Tables give the ionization energy of Cl as 1251 kJ/mol. The ionization energy of Ar is 1521 kJ/mol. The element K has an ionization energy of 419 kJ/mol. Tables give the ionization energy of Ca as 590 kJ/mol. For Sc, the ionization energy is 633 kJ/mol. What is the ionization energy of Ti? It is 659 kJ/mol. The measured ionization energy of V is 651 kJ/mol. The ionization energy of Cr is 653 kJ/mol. Mn's ionization energy is 717 kJ/mol. The measured ionization energy of Fe is 762 kJ/mol.